Within HSE06, HfNCl [R-3m] is found to have a calculated electronic band gap of 3.22 eV. In experiments on it, the band gap is 3.5 eV (β, indirect, approximate).
monoclinic strontium bismuth selenide (SrBiSe3) [C2/m, #12] was studied in PBEsol, where its calculated electronic band gap equals 1.13 eV.
monoclinic AsSc4SiTe2 [P2/m, #10] was studied in r2SCAN, where its calculated electronic band gap equals 0.00 eV.
La2Te2S [R-3m] (+1.5% biaxial strain in the (0001) plane) was studied in rev-vdW-DF2, where its calculated electronic band gap equals 0.97 eV.
Within HSE06, monoclinic potassium praseodymium neodymium sulfide (K3PrNd2S6) [C2/m, #12] (remark: 4f levels left out) is found to have a calculated electronic band gap of 3.12 eV.
Within DD-r2SCANH with spin-orbit coupling, rhombohedral HfP2S6 [R3, #146] is found to have a calculated electronic band gap of 3.27 eV.
monoclinic scandium orthoniobate (ScNbO4) [C2/m, #12] (under biaxial strain of +0.8% in the (001) plane) was studied in LDA, where its calculated electronic band gap equals 3.23 eV. As measured, unstrained ScNbO4 (monoclinic wolframite-type, P2/c) has a band gap of 4.8 eV (powder, UV-vis diffuse reflectance).
Within HSE06, monoclinic GePt8Si2 [C2/m, #12] is found to have a calculated electronic band gap of 0.00 eV.
Within GLLB-SC, Na2BeGeSe3S [P1] (-0.75% biaxial strain in the (001) plane) is found to have a calculated electronic band gap of 3.63 eV.
Within HSE06, tetragonal Nb-Ta-Mo compound Nb4TaMo3 [P4/mmm, #123] is found to have a calculated electronic band gap of 0.00 eV.
Within r2SCAN, U2OsC2 [I4/mmm] is found to have a calculated electronic band gap of 0.00 eV.
monoclinic Se4TeTi [C2/m, #12] was studied in HSE06, where its calculated electronic band gap equals 0.39 eV.